Simulation summary

monoclinic Ag1 Bi1 F5 (C2/c) by r²SCAN -> average Bader charge of Ag 1.25 e, average Bader charge of Bi 2.33 e, average Bader charge of F -0.72 e
NaPdH2 (P4/mmm) by r²SCAN -> dip position in the reflection spectrum 660 nm, reflectivity at the dip 50 %
MoSi2-type Hf2Cu by r²SCAN -> mean atomic volume 18.5 Å³ per atom [experimental value: volume = 18.64 Å³/atom (diffraction)]
monoclinic Fe2 Ni5 Zr2 (C2/m), (20-1) facet by r²SCAN -> surface energy γ 2.23 J m-2
orthorhombic Ga4 Mg1 Pd1 (Cmcm) by r²SCAN -> density of electronic states at εF 0.29 per eV per atom
tetragonal Cd1 Pt2 Sc1 (P4/mmm) by PET-MAD-S 1.6 (machine-learned potential) -> c44 62.88 GPa, νH 0.353, aggregate compressional wave velocity VP 3.879 km s⁻¹, aggregate shear-wave velocity VS 1.849 km s⁻¹, elastic Debye temperature θD 239.9 K
tetragonal Bi2 I1 Nd1 O4 (P4/mmm), Bi_Nd, at the allowed chemical potentials that minimize its formation energy by r2SCAN with HSE06 band edges (remark: further charges may be stable) -> E_form (EF at midgap) 0.11 eV
Cr3HfCN3 (P4/mmm) by HSE06 (remark: without LO-TO splitting) -> highest-frequency Γ mode without LO–TO splitting 747 1/cm
WTi8 (I4/mmm) by HSE06 -> theoretical band-gap energy 0.00 eV
triclinic Si1 Ta3 (P1) by PBEsol (remark: doubtful: it relaxed to a cell whose proportions differ from the given one's by over 8%) -> DOS near EF (about ±0.4 eV) 0.667 states/eV per atom
AlN(11-20) with a HoRh(110) overlayer, fit 2 by r2SCAN+rVV10 (remark: this method failed a lab check: work of separation) -> interfacial work of separation 2.00 J m-2
orthorhombic Ge1 Mg1 Ni1 (Pnma) by r²SCAN -> average Bader charge of Mg 1.62 e, average Bader charge of Ni -0.68 e, average Bader charge of Ge -0.94 e
hexagonal ordered W0.5Mo0.5TeSe (P-6m2), Va_Se by r2SCAN+rVV10 with HSE06 band edges (remark: further charges may be stable) -> free-to-bound emission linewidth at 300 K (hole capture in charge state -1) 0.19 eV
triclinic ordered Sr0.25Ca0.75SbS2F (P1) by r2SCAN+rVV10 -> incompressibility 36 GPa
trigonal Cd2 I3 (P-3m1) by DD-RSH-CAM with spin-orbit coupling -> theoretical band-gap energy 3.18 eV
tetragonal Ag1 Er1 S2 (I4_1md) by r²SCAN (remark: without LO-TO splitting) -> highest-frequency Γ mode without LO–TO splitting 295 1/cm